DFT results

According to MACE-MPA-0 (machine-learned potential), CuNa2SbS4 [No. 38] (remark: doubtful: it relaxed to a cell whose proportions differ from the given one's by over 8%) has a ΔH_f of -0.42 eV per atom.
According to r2SCAN meta-GGA, VRu2Zn [P4/mmm] (at 8 GPa) has a lowest optical-branch frequency at the BZ center (negative for an imaginary mode) of 109.0 cm⁻¹.
At the r2SCAN shifted to the HSE06 gap level, PtNiTi2Ge2 [No. 6] shows a refractive index extrapolated to infinite wavelength of 4.27, an ε_∞ of 18.3, a refractive index at a wavelength of 589 nm of 6.00, a long-wavelength Δn of 0.060, an optical anisotropy Δn (589 nm) of 0.227 and a lowest photon energy with direct absorption coefficient α_dir ≥ 1 μm⁻¹ of 1.52 eV.
According to HSE06 hybrid DFT, a substitutional Se impurity at the Br site in ThBaBr6 [No. 51] (crystallographic site 4i, (x, y, z) = (0.07, 0, 0.86)) has a transition level ε(3+/1+) measured from the VBM of 0.34 eV, a transition level ε(3+/1+) measured down from the CBM of 3.65 eV, a transition level ε(1+/0) measured from the VBM of 1.39 eV, a transition level ε(1+/0) measured down from the CBM of 2.60 eV, a transition level ε(0/1-) measured from the VBM of 1.69 eV and a transition level ε(0/1-) measured down from the CBM of 2.31 eV.
At the r2SCAN meta-GGA level, Cu8PdSc3 [No. 156] shows a worst-axis resistivity scaling figure of merit ρ_0 × λ of 24.4 ×10⁻¹⁶ Ω m².
According to r2SCAN meta-GGA, Ni6Zr2Si [No. 12] has a ΔH_f of -0.57 eV per atom.
According to PBEsol+DMFT, a substitutional Mo impurity at the Ag site in wurtz-stannite CdAg2GeS4 (1 out of 8) has a largest lasting magnetic moment of any d shell in the paramagnetic regime of 0.823 μ_B and a largest instantaneous d-shell magnetic moment of 1.713 μ_B.
According to r2SCAN meta-GGA, Sn2ZnAgSr [No. 119] has an imaginary part of the dielectric constant due to interband transitions at 0.5 eV of 11, an imaginary part of the dielectric constant due to interband transitions at 0.75 eV of 16, an imaginary part of the dielectric constant due to interband transitions at 1 eV of 11, an imaginary part of the dielectric constant due to interband transitions at 1.25 eV of 22, an imaginary part of the dielectric constant due to interband transitions at 1.5 eV of 21 and an imaginary part of the dielectric constant due to interband transitions at 2 eV of 16.
According to r2SCAN meta-GGA, Ti2ULi2Se6 [No. 12] has a barycentre of the filled part of the Se 4p band referenced to the Fermi energy of -3.33 eV.
At the r2SCAN meta-GGA level, Cu2ZrTeSeS [C2/m] shows a V/N of 21.2 Å³ per atom.
According to r2SCAN+rVV10 with HSE06 band edges, Fm-3m LiI(100) on F-43m TiCoSb(100) has a valence band discontinuity ΔE_v (positive if higher in LiI) of -2.58 eV and a conduction band discontinuity ΔE_c (positive if higher in LiI) of 0.984 eV.
According to SevenNet-l3i5 (machine-learned potential), Bi2LuYO8 [No. 2] (m/n superlattice, m = 2, n = 2) has a modulus of rigidity (Hill average) of 50.44 GPa, a VRH-averaged elastic modulus E of 132.1 GPa, a VRH Poisson's ratio of 0.309, an aggregate compressional wave velocity V_P of 4.663 km/s, an isotropic aggregate V_S of 2.451 km/s and a Θ_D (elastic) of 344.0 K.
According to r2SCAN+rVV10, CuBr (110) (F-43m) on top of CdS (110) (F-43m) has an interfacial separation energy per unit area of 0.78 J m⁻², a shortest interatomic distance across the interface of 2.20 Å and an interfacial dipole shift of 0.03 eV.
Experimentally, unstrained ZnMoO4 (P-1) has a volume of 14.27 Å³/atom (diffraction). According to r2SCAN meta-GGA, β-zinc molybdate (ε_[001] = +1.5%, uniaxial) has a V/N of 10.9 Å³ per atom.
According to r2SCAN+rVV10, Sn2Sr2N [No. 11] has a calculated fundamental gap including spin–orbit effects of 0.00 eV.
At the r2SCAN+rVV10 level, a-(SiO2)0.741(Al2O3)0.094(B2O3)0.082(ZrO2)0.082 (remark: a learned potential made the glass) shows a gravimetric density of 2.399 g/cc, an E of 56.198 GPa, an average cation coordination number of 3.923, an average bond length of 1.647 Å and a formation energy E_f of -2.970 eV per atom.